DFT results

HSE predicts that a (110)-oriented surface of Y$_{2}$MgMnO$_{6}$ (C2/m) (outermost layer half a plane of Mg, subsurface O, from the bulk band edges) has a conduction band minimum below the vacuum level of 1.3 eV.
r²SCAN gives Be on Ga's site next to Zn on Ga's site in zinc-blende GaAs (F-43m) a pair binding energy (positive means attraction) for ($\mathrm{Be_{Ga}}$-$\mathrm{Zn_{Ga}}$)′′ formed from $\mathrm{Be_{Ga}}$′ + $\mathrm{Zn_{Ga}}$′ of -0.28 eV.
r²SCAN predicts that Cr$_{2}$AlC (chromium aluminium carbide) (R3m) has an E$_{f}$ of -0.1 eV/atom.
r²SCAN gives TiRuAl (Cmcm) a number of electrons in occupied 3d states per Ti atom of 2.8, a band center ε_3d − E$_{F}$ of occupied Ti states of -2.14 eV, a number of electrons in occupied 4d states per Ru atom of 7.5, a band center ε_4d − E$_{F}$ of occupied Ru states of -3.03 eV, a number of electrons in occupied 3p states per Al atom of 2.3 and a band center ε_3p − E$_{F}$ of occupied Al states of -3.61 eV.
r²SCAN predicts that MnPd$_{6}$Sb$_{2}$ (C2/m) has an average partial charge on manganese by Bader partitioning of 0.93 e, an average partial charge on palladium by Bader partitioning of -0.31 e and an average partial charge on antimony by Bader partitioning of 0.47 e.
HSE06 with spin–orbit coupling predicts that electrons in Zr$_{3}$N$_{4}$ (trizirconium tetranitride) (Pnma) has a Seebeck coefficient α for a doping density of 1e+18/cm³ at 900 K of -719 μV K⁻¹, a Seebeck coefficient α for a doping density of 1e+19/cm³ at 900 K of -521 μV K⁻¹, a Seebeck coefficient α for a doping density of 1e+20/cm³ at 900 K of -321 μV K⁻¹ and a Seebeck coefficient α for a doping density of 1e+21/cm³ at 900 K of -116 μV K⁻¹.
r²SCAN predicts that NiAu$_{4}$Cu$_{2}$ (I4/mmm) has an E$_{f}$ of 0.0 eV/atom.
r²SCAN predicts that Bi$_{3}$O$_{5}$ (P$\bar{1}$) (remark: has imaginary modes; without LO-TO splitting) has a top zone-centre optical mode of 598 cm-1.
r²SCAN gives ordered Y$_{4}$Sn$_{0.5}$Ge$_{2.5}$ (I$\bar{4}$) a B$_{0}$ of 69 GPa.
r2SCAN+rVV10 predicts that Sn2WO5 (P21/c) has an E$_{hull}$ of 29 meV per atom, a cohesive energy (E$_{coh}$) of 5.59 eV/atom, a theoretical density of 6.36 g/cm³ and a heat of formation with spin-orbit effects included of -1.880 eV/atom.
r²SCAN gives ScCuZn$_{2}$ (F$\bar{4}$3m) (remark: metallic, and in good metals electrons carry most of the heat) a Pugh's ratio B/G of 2.39, a longitudinal sound velocity of 4.90 km/s, a shear-wave speed c$_{s}$ of 2.54 km/s, an average speed of sound of 2.84 km/s, a Debye temperature (Θ$_{D}$) of 344 K and a minimum phonon thermal conductivity of 0.92 W/mK.
r²SCAN predicts that YRh$_{5}$Sb$_{2}$ (Immm) has an electric field gradient V$_{zz}$ at Y of 5.87 ×10²¹ V/m², a quadrupole asymmetry parameter for yttrium of 0.39, an electric field gradient V$_{zz}$ at Sb of 11.8 ×10²¹ V/m², a quadrupole asymmetry parameter for antimony of 0.76, a Sb quadrupolar coupling magnitude of 155 MHz and a highest zero-field quadrupole resonance frequency of the Sb nuclei of 42.5 MHz.
r²SCAN gives CaF2-type PtGa$_{2}$ (under uniaxial strain of +2% in the [001] direction, other dimensions fixed) a nearest-neighbor distance averaged over all atoms of 2.586 Å, a shortest Pt–neighbor distance in the first coordination shell of 2.586 Å and a maximum distance from Pt to its first-shell neighbors of 2.586 Å.
r2SCAN+rVV10 predicts that NiAs-type PtSb (P6$_{3}$/mmc) has a volume of 21 Å³ per atom. Measurements on it find a volume of 20.10 Å³/atom (diffraction).
r²SCAN predicts that V2Co4Ni3 (C2/m) has a density of electronic states at ε$_{F}$ of 0.96 per eV per atom.
r²SCAN predicts that UPd₅Ag₂ (I4/mmm, No. 139) has a volume of 17 Å³ per atom.
HSE06 with spin–orbit coupling predicts that electrons in GeAs$_{2}$Te$_{4}$ (R$\bar{3}$m) has a Seebeck coefficient α for a doping density of 1e+20/cm³ at 900 K of -252 μV K⁻¹ and a Seebeck coefficient α for a doping density of 1e+21/cm³ at 900 K of -136 μV K⁻¹.
r2SCAN+rVV10 with HSE06 band edges predicts that an iodine-on-oxygen antisite ($\mathrm{I_{O}}$) in Ba(OH)I (barium hydroxide iodide) (Pnma) has a no-phonon line energy for electron trapping by the defect in charge state 0 of 2.47 eV, a relaxation energy E$_{rel}$ (electron capture, initial charge 0) of 1.18 eV, a mean energy of the phonons coupled to electron capture by a center of charge 0 of 91 meV, a classical ΔE$_{b}$ for nonradiative electron capture at charge 0 of 0.36 eV, a PL peak position for radiative electron capture by the 0 charge state of 1.30 eV and a full width at half maximum of the emission band at 300 K for electron capture at charge 0 of 0.79 eV.
r2SCAN+rVV10 predicts that HgZnSe2 (Pna21) has an RMS atomic displacement (Hg, a axis, 298 K) of 0.178 Å, a u$_{rms}$(Hg) along b at 298 K of 0.176 Å, a square root of the c-axis mean-square displacement (MSD) of Hg at 298 K of 0.176 Å, an RMS atomic displacement (Zn, a axis, 298 K) of 0.133 Å, a u$_{rms}$(Zn) along b at 298 K of 0.132 Å and a square root of the c-axis mean-square displacement (MSD) of Zn at 298 K of 0.132 Å.
r²SCAN gives NbRhSi (Pnma) an average partial charge on niobium by Bader partitioning of 1.24 e, an average partial charge on rhodium by Bader partitioning of -1.14 e and an average partial charge on silicon by Bader partitioning of -0.10 e.
r²SCAN predicts that CrTi2NbN4 (Cm) (spins up-up-down) has a magnetic moment per atom of 0.1 μ_B/atom.
r2SCAN+rVV10 and r2SCAN predicts that SrGeSe2 (Pmc21) has a longitudinal e$_{max}$ of 0.44 C/m2, a maximum d$_{33}$ over all directions of 6.2 pC/N, a highest piezoelectric d constant for shear deformation of 13.8 pC/N, a hydrostatic d coefficient magnitude of 4.7 pC/N, a max. longitudinal piezo voltage constant g of 32.7 mV m/N and a maximum thickness-mode electromechanical coupling coefficient k_t² of 0.9 %.
r²SCAN predicts that AgCuF$_{3}$ (I4/mmm) has a calculated minimum direct energy gap of 0.33 eV.
HSE gives ordered Mg$_{0.5}$Zn$_{0.5}$GeAs$_{2}$ (I$\bar{4}$) a calculated energy gap of 1.2 eV.